Within hybrid DFT (HSE06), triclinic BaTi10O20 (space group P-1) is found to have a calculated E_gap of 1.21 eV.

CrB-type LaGa (space group Cmcm) was studied in hybrid DFT (HSE06) (remark: doubtful: it includes the strain energy of another functional's geometry), where its ΔE_f equals -0.70 eV/atom.

Within r2SCAN shifted to the HSE06 gap, AlNb3(AsO4)6 (space group R3) is found to have a threshold energy for direct absorption of 1 per micrometer of 4.95 eV, a calculated onset energy in excess of the band gap E_g of 0.07 eV, a threshold energy for direct absorption of 10 per micrometer of 5.23 eV, an α_direct at λ = 589 nm of 0.00 per μm and a photovoltaic efficiency limit of a 0.5 μm film from direct optical transitions of 0.0 %.

rhombohedral ordered Ba0.6Sr0.4Cl2 (space group R-3m) was studied in DD-RSH-CAM with spin-orbit coupling, where its calculated lowest direct band-to-band transition energy minus band gap in DD-RSH-CAM equals 0.19 eV.

Within PET-OMAD-S (machine-learned potential), rhombohedral ordered Mg0.25Zn0.75S0.5Te0.5 (space group R3m) is found to have a ΔE_f of -0.71 eV/atom.

P-type transport in monoclinic LaAsO3 (space group P21/m) was studied in r2SCAN + spin-orbit coupling, where its thermoelectric power at 900 K and a carrier density of 1e+18 cm⁻³ equals 757 uV/K, its thermoelectric power at 900 K and a carrier density of 1e+19 cm⁻³ equals 559 uV/K, its thermoelectric power at 900 K and a carrier density of 1e+20 cm⁻³ equals 362 uV/K and its thermoelectric power at 900 K and a carrier density of 1e+21 cm⁻³ equals 177 uV/K.

Within DFT (r2SCAN), tetragonal Fe4O5 (space group I4/m) is found to have a volume of 11.4 Å³/atom. Experimentally, Fe4O5 (Cmcm) has a volume of 9.94 Å³/atom (diffraction).

monoclinic Li2MnHfS4 (space group P2/m) was studied in DFT (r2SCAN), where its magnitude of m_s(Mn) with SOC equals 4.33 Bohr magnetons.

tetragonal HfVRh6 (space group P4/mmm) was studied in DFT (r2SCAN), where its electric field gradient V_zz at Hf equals 0.73 ×10²¹ V/m², its EFG asymmetry parameter η at the Hf site equals 0.00, its abs(C_Q) for Hf equals 59.5 MHz, its max. NQR freq. (Hf) equals 12.7 MHz, its electric field gradient V_zz at V equals 0.45 ×10²¹ V/m² and its EFG asymmetry parameter η at the V site equals 0.00.

F-43m BP(100) on I4/mmm Rb2HgO2(001) was studied in r2SCAN+rVV10, where its closest atomic contact across the interface equals 3.40 Å.

Within hybrid DFT (HSE06), a C-for-Si substitution in alpha-cristobalite silica (site fraction 1/16) is found to have a calculated maximum gap around the Fermi energy of 7.430 eV and a calculated energy gap between occupied and unoccupied states of 7.430 eV. As measured, undoped SiO2 (amorphous, fused silica) has a band gap of 9.0 eV (298 K).

tetragonal Ti2PtCu2AuZn2 (space group P-4m2) was studied in DFT (r2SCAN), where its DOS at the Fermi level equals 0.64 per eV per atom.